Calculated properties

With r2SCAN meta-GGA, we obtain for C<sub>3</sub>K<sub>2</sub>N<sub>3</sub>NaS<sub>3</sub> in R3 (remark: without LO-TO splitting) a highest zone-center phonon of 2126 cm⁻¹.
Calculations on Al<sub>3</sub>NNi in Pm-3m with DFT (PBEsol) (remark: without LO-TO splitting) yield a highest zone-center phonon of 648 cm⁻¹.
Calculations on Co<sub>2</sub>MoRu in P4/mmm (on the lattice of TaRuCo2) with DFT (PBEsol) (remark: without LO-TO splitting) yield a highest zone-center phonon of 213 cm⁻¹.
With DFT (PBEsol), we obtain for zinc telluride (ZnTe) in F-43m (at 2 GPa) (remark: without LO-TO splitting) a highest zone-center phonon of 194 cm⁻¹. Measurements on ZnTe (zinc blende, F-43m) at ambient pressure find a highest zone-centre phonon of 177 cm⁻¹ (single crystal, 300 K, off-resonance Raman).